Calculated properties

With PBEsol, we obtain for CoCuO2 delafossite a calculated VBM–CBM gap of 0.42 eV.
With HSE06, we obtain for a disordered solid solution of Ni0.25Ca0.75Nb2O6 (Pbcn) a calculated VBM–CBM gap of 4.75 eV.
With r2SCAN, we obtain for ZnNi5 (Cmmm) (-3% uniaxial strain along [100]) a calculated VBM–CBM gap of 0.00 eV.
With LDA, we obtain for the (110) facet of mercury zinc selenide (HgZnSe2) (I-42d) (4.2 Å film) a calculated VBM–CBM gap of 1.60 eV.
Calculations on Ti8Pb intermetallic (I4/mmm) with PBEsol yield a calculated VBM–CBM gap of 0.00 eV.
With GW (G₀W₀@r2SCAN), we obtain for double perovskite La2O6TiZn a calculated VBM–CBM gap of 5.01 eV. When it is measured, the band gap is 3.9 eV (powder, diffuse reflectance).
Calculations on erbium rhodium boride (ErRh3B2) (P6/mmm) with r2SCAN (remark: 4f levels left out) yield a calculated VBM–CBM gap of 0.00 eV.
With HSE06, we obtain for rubidium cerium neptunium sulfide (Rb3Ce3NpS8) (R-3m) a calculated VBM–CBM gap of 2.44 eV.